First-principles data

ZnP₂ (zinc diphosphide) (space group Pna2₁, orthorhombic) (10 GPa) was studied in DFT-HSE06, where its mean atomic volume equals 17.9 Å³ per atom. Measurements on ZnP2 (P41212) at ambient pressure find a volume of 19.99 Å³/atom (diffraction).

Within DFT-r2SCAN, SnTi₂Ca₂O₈ (space group C2/m, monoclinic) is found to have a mean atomic volume of 12.9 Å³ per atom.

Within PBE0+SOC, ordered In₀.₂₅Al₀.₇₅P (space group Cm, monoclinic) is found to have a mean atomic volume of 21.6 Å³ per atom.

HoB3 (space group Pmc21) was studied in DFT-r2SCAN, where its mean atomic volume equals 10.8 Å³ per atom.